Compound; Space group; Case; Functional; Remark; Volume [Å³ per atom]; observed
zinc-blende AlP; F-43m; -; r2SCAN+rVV10; -; 20.4; -
WNb3Te2S6; Imm2, no. 44; -; rev-vdW-DF2; -; 20.9; -
hexagonal gallium telluride; P63/mmc, no. 194; -; HSE06+D3; -; 28.8; GaTe (C2/m): volume 29.94 Å³/atom (diffraction)
ordered Sr0.25Ca0.75Zn2; R3m, no. 160; -; r²SCAN; -; 20.3; -
CoIr5; P4/mmm, no. 123; -; r²SCAN; -; 13.7; -
C8H18N2O4; C2/m, no. 12; at 6 GPa; HSE06+D3(BJ); -; 6.6; C8H18N2O4 (C2/m) at ambient pressure: volume 8.38 Å³/atom (298 K, diffraction)
Pb7SnIr2; Cm, no. 8; -; GGA-PBEsol; -; 25.6; -
gallium oxide; Pbcn, no. 60; -; r²SCAN; -; 9.5; Ga2O3 (C2/m): volume 10.44 Å³/atom (273 K, diffraction)
cuprous aluminum tetrachloride; I-4, no. 82; -; rVV10; doubtful: it relaxed to a cell whose proportions differ from the given one's by over 8%; 23.6; CuAlCl4 (Pna21): volume 25.06 Å³/atom (293 K, diffraction)
Ni6Ca2SiB; R-3m, no. 166; -; r²SCAN; -; 14.0; -
Au5PtPd4; P-1, no. 2; -; r²SCAN; -; 16.2; -
AlTaTiN; P-6m2, no. 187; -; r²SCAN; -; 13.4; -
MgNbNi6; P4/mmm; -; r²SCAN; -; 11.8; -
Ta3Ti3Ge2Si; P-62m; -; HSE; -; 15.9; -
hexagonal diamond Si; P63/mmc; -0.75% biaxial strain in the (0001) plane; GGA-PBEsol; -; 19.8; unstrained Si (Fd-3m): volume 20.02 Å³/atom (300 K, diffraction)
Ti5HgS8; C2/m, no. 12; -; r2SCAN+rVV10; -; 18.7; -
C4H12Br4FeP; F-43m, no. 216; at 1 GPa; CHGNet 0.3.0+D3(BJ) (machine-learned potential); -; 13.1; -
PdPt7; Fm-3m, no. 225; -; WC; -; 15.1; -
Pd5TiP; P4/mmm, no. 123; -; vdW-DF-C09; -; 14.7; -
Mg2ZrSn; P4/mmm; -; r²SCAN; -; 21.2; -
Cu4Ti; I4/m, no. 87; -; r²SCAN; -; 12.3; -
Nb3B4; Immm, no. 71; -; r²SCAN; -; 10.5; volume 10.97 Å³/atom (diffraction)
ZnAuHfSc; P4mm, no. 99; -; GGA-PBEsol; -; 18.2; -
Al2Fe5; R-3m, no. 166; -; EAM (force field); -; 12.6; -